tetragonal Ir$_{3}$ZnGa$_{2}$ (P4/mmm) was studied in DFT-r2SCAN, where its volume equals 13.7 Å³/atom.
rhombohedral Y$_{2}$Te$_{2}$Se (R$\bar{3}$m) was studied in HSE06+D3, where its volume equals 29.8 Å³/atom.
Within DFT-PBEsol, monoclinic La$_{2}$Ga$_{2}$Te$_{3}$Se (Pm) is found to have a volume of 27.0 Å³/atom.
cubic NbO (Pm$\bar{3}$m) (-0.5% [111] uniaxial strain) was studied in DFT-r2SCAN, where its volume equals 12.5 Å³/atom. When unstrained NbO (Pm-3m) is measured, the volume is 12.44 Å³/atom (diffraction).
Within DFT-r2SCAN, NbCuGe (P4/nmm) is found to have a volume of 14.7 Å³/atom.
monoclinic ordered GeS$_{0.5}$Se$_{1.5}$ (C2) was studied in PET-OMat-S (machine-learned potential), where its volume equals 28.9 Å³/atom.
tetragonal BiGa$_{2}$O$_{5}$ (P4/nmm) was studied in r²SCAN+rVV10, where its volume equals 11.8 Å³/atom.
Within BLYP, LiBSe2 (I-42d) (at 1.5 GPa) is found to have a volume of 18.3 Å³/atom.
Sc4Mg3Cu (P4/mmm) was studied in DFT-PBEsol, where its volume equals 21.3 Å³/atom.
triclinic MgFeP$_{2}$O$_{7}$ (P$\bar{1}$) was studied in r²SCAN+U, where its volume equals 11.6 Å³/atom.
tetragonal Ge$_{2}$CSi$_{5}$ (I$\bar{4}$) was studied in SCAN+rVV10, where its volume equals 17.4 Å³/atom.
orthorhombic Mo$_{2}$CrAl$_{3}$Ge$_{3}$ (Fdd2) was studied in DFT-r2SCAN, where its volume equals 14.8 Å³/atom.
Within DFT-r2SCAN, hexagonal Y$_{7}$ThB$_{16}$ (P6/mmm) is found to have a volume of 12.4 Å³/atom.
Within DFT-r2SCAN, MnNi2CuN (P4/mmm) is found to have a volume of 10.7 Å³/atom.
In7P2As4Sb (R3m) (at 6 GPa) was studied in N12, where its volume equals 25.7 Å³/atom.
K3CrS3 (C2/m) was studied in r²SCAN+rVV10, where its volume equals 27.7 Å³/atom.
rhombohedral C$_{3}$Ge$_{12}$Si (R3m) was studied in DFT-PBEsol, where its volume equals 18.3 Å³/atom.
SiBr2Cl (C2/m) (at 2 GPa) was studied in rVV10, where its volume equals 27.7 Å³/atom.
Si3Mo2C2N3 (R3m) (at 16 GPa) was studied in PET-OMat-S (machine-learned potential), where its volume equals 8.5 Å³/atom.
Within DFT-r2SCAN, cubic Rh$_{2}$CuBi (Fm$\bar{3}$m) is found to have a volume of 15.7 Å³/atom.
NbMnPd2 (P4/mmm) was studied in DFT-r2SCAN, where its volume equals 15.2 Å³/atom.
Cu3Au-type TaIr$_{3}$ was studied in DFT-r2SCAN, where its volume equals 14.8 Å³/atom. When it is measured, the volume is 14.67 Å³/atom (diffraction).
tetragonal In$_{2}$AsBi (I$\bar{4}$2d) was studied in HISS, where its volume equals 32.3 Å³/atom.
Within PET-OMat-S (machine-learned potential), In4NAs3 (R3m) (-1.6% biaxial strain in the (0001) plane) is found to have a volume of 25.5 Å³/atom.
orthorhombic LuNiGe$_{2}$ (Immm) was studied in DFT-r2SCAN, where its volume equals 16.8 Å³/atom. When LuNiGe2 (Immm) is measured, the volume is 16.95 Å³/atom (293 K, diffraction).
Within DFT-r2SCAN, trigonal Rb$_{3}$CaCd$_{2}$F$_{9}$ (P$\bar{3}$m1) is found to have a volume of 17.3 Å³/atom.
orthorhombic Ag2SO4 (Fddd) was studied in DFT (LDA), where its volume equals 12.8 Å³/atom. When it is measured, the volume is 13.40 Å³/atom (diffraction).
Within r²SCAN+rVV10, Rb2AgVSe4 (Fddd) is found to have a volume of 30.1 Å³/atom. As measured, it has a volume of 30.71 Å³/atom (diffraction).
Within r²SCAN+rVV10, monoclinic CePI (C2/m) is found to have a volume of 32.9 Å³/atom.
Within DFT-PBEsol, rhombohedral NaIBr$_{2}$ (R$\bar{3}$m) is found to have a volume of 37.1 Å³/atom.
Within DFT-r2SCAN, cubic Tm$_{4}$Os$_{7}$Ge$_{6}$ (Im$\bar{3}$m) is found to have a volume of 16.6 Å³/atom.
monoclinic SrAgO$_{2}$ (C2/m) (-1.2% [001] uniaxial strain) was studied in r²SCAN+D3(BJ), where its volume equals 15.1 Å³/atom.